Benchmark for MgO (Fm-3m)

Grüneisen parameter at 300 K. Calculations give 1.58 with r²SCAN, quasi-harmonic to first order, 1.551 with DFT-r2SCAN, 1.584 with DFT-PBE, 1.57 with DFT-PBEsol, 1.607 with PET-OMAD-S (machine-learned potential) and 1.538 with DFT (LDA). In the lab it is 1.5 (rock salt), 1.59 (298 K) and 1.515 (rock salt, 293 K).

LO phonon. Calculations give 730 cm⁻¹ with r²SCAN+D3, 678 cm⁻¹ with DFT-PBE, 722 cm⁻¹ with DFT-HSE06, 675 cm⁻¹ with BLYP, 715 cm⁻¹ with DFT (LDA), 732 cm⁻¹ with HSEsol, 719 cm⁻¹ with DFT-r2SCAN, 713 cm⁻¹ with revPBE+D3, 692 cm⁻¹ with DFT-PBEsol, 723 cm⁻¹ with PBE0, 666 cm⁻¹ with revPBE, 747 cm⁻¹ with r²SCAN0, 662 cm⁻¹ with RPBE and 749 cm⁻¹ with HSE06+D3. Experiment gives 725 cm⁻¹ (295 K, from zero of dielectric function, infrared reflectivity fit), 92.2 meV, or 744 cm⁻¹ and 21.52 THz, or 717.8 cm⁻¹.

Entropy at 300 K. Calculations give 27.7 J/(K mol MgO) with PET-OMAD-S (machine-learned potential), 27.48 J/(K mol MgO) with DFT-PBEsol, 28.88 J/(K mol MgO) with DFT-PBE, 26 J/(K mol MgO) with DFT-r2SCAN and 26.34 J/(K mol MgO) with DFT (LDA). Measurements give 6.4 cal/(mol K) (standard entropy, 298 K, low-temperature heat capacity), 26.94 J/(mol K) (standard entropy, periclase, 298 K), 27 J/(mol K) (standard entropy, cubic) and 26.78 J/(mol K) (standard entropy, 298 K).

Lattice constant a. Calculations give 4.222 Å with vdW-DF3-opt2, 4.223 Å with AM05, 4.253 Å with DFT-PBE, 4.175 Å with r²SCAN+D3(BJ), 4.222 Å with rev-vdW-DF2, 4.194 Å with r²SCAN+D4, 4.252 Å with rVV10, 4.162 Å with DFT (LDA), 4.195 Å with DFT-r2SCAN, 4.202 Å with PBE0, 4.208 Å with PBE+D3(BJ), 4.23 Å with optB88-vdW, 4.201 Å with DFT-HSE06 and 4.211 Å with DFT-PBEsol. In the lab it is 4.2 Å (rock salt, powder XRD), 4.208 Å (B1) and 4.21 Å (face-centered cubic, single crystal).

Electronic dielectric constant. Calculations give 3.18 with DFT (LDA), 2.84 with r²SCAN with independent particles and HSE06's gap, on the r²SCAN structure, 2.985 with r²SCAN+D3(BJ), 3.212 with DFT-PBE, 3.244 with DFT-PBEsol, 2.97 with DFT-HSE06, 3.2 with PBE+D3, 3.152 with PBE+D3(BJ), 2.95 with PBE0, 2.84 with r²SCAN shifted to the HSE06 gap, 3.25 with revPBE, 2.99 with r²SCAN+D3, 3 with DFT-r2SCAN and 2.65 with r²SCAN with independent particles and G0W0's gap, on the r²SCAN structure. In the lab it is 2.95 (square of refractive index), 2.944 (single crystal, 300 K), 3.01 and 3 (NaCl type).

Debye temperature. Calculations give 965.2 K with DFT-r2SCAN, 912 K with AM05, 955.2 K with LDA+U, 965 K with HSEsol, 967 K with SCAN, 947 K with DFT-HSE06, 904 K with DFT-PBE, 826.8 K with SevenNet-l3i5 (machine-learned potential), 925 K with vdW-DF3-opt2, 947 K with PBE0, 927.6 K with DFT-PBEsol, 956.6 K with DFT (LDA), 885 K with vdW-DF2 and 778.9 K with SevenNet-0 (machine-learned potential). In the lab it is 941 K (periclase, single crystal, 298 K, from elastic constants), 946 K (calorimetric, low-temperature limit) and 942 K (periclase, 298 K, from elastic constants, from room-temperature elastic data).

Electron mobility at 300 K. Calculations give 295.2 cm²/(V s) with PBEsol on HSE06 bands with spin–orbit coupling. Experiment gives 10 cm²/(V s) (rocksalt, 300 K, Hall mobility).

Bulk modulus. Calculations give 156.9 GPa with PBE+D3, 151.1 GPa with DFT-PBE, 167 GPa with PBE0, 155.4 GPa with revPBE+D3(BJ), 175 GPa with SCAN, 171.4 GPa with LAK, 167 GPa with DFT-HSE06, 167 GPa with MS2, 172.7 GPa with DFT (LDA), 169 GPa with r²SCAN+D4, 142.3 GPa with AM05, 161.1 GPa with DFT-PBEsol, 158 GPa with r²SCAN, Reuss's bound at 300 K and 153 GPa with PET-MAD, Reuss's bound at 300 K, on a structure that the potential relaxed and DFT didn't. Measurements give 160 GPa (NaCl-type cubic, powder, 300 K, synchrotron XRD in diamond-anvil cell), 164 GPa and 162.8 GPa (periclase, 298 K, adiabatic, Voigt-Reuss-Hill average).

Transverse speed of sound. Calculations give 5.835 km/s with PBE+U, 6.08 km/s with revPBE+D3, 6 km/s with PBE+D3, 5.857 km/s with DFT-PBE, 5.965 km/s with optPBE-vdW, 6.065 km/s with DFT (LDA), 5.97 km/s with vdW-DF3-opt2, 6.17 km/s with DFT-r2SCAN, 5.794 km/s with PET-OMat-S (machine-learned potential), 6.052 km/s with LDA+U, 5.028 km/s with SevenNet-0 (machine-learned potential), 5.962 km/s with DFT-PBEsol, 5.95 km/s with vdW-DF-cx and 6.196 km/s with rSCAN. Measurements give 5.964 km/s (periclase, polycrystal, 307.6 K), 6.039 km/s (rock salt, 293 K, Hill average of single-crystal constants, resonance) and 6.05 km/s (periclase, 298 K, isotropic aggregate (VRH)).

Thermal expansion at 300 K. Calculations give 9.965 10⁻⁶/K with DFT (LDA), 10.7 10⁻⁶/K with DFT-r2SCAN, 10.96 10⁻⁶/K with PET-OMAD-S (machine-learned potential), 11.49 10⁻⁶/K with DFT-PBE, 10.7 10⁻⁶/K with r²SCAN, quasi-harmonic to first order and 10.73 10⁻⁶/K with DFT-PBEsol. In the lab it is 13 10⁻⁶/K (periclase) and 13.5 10⁻⁶/K (mean value).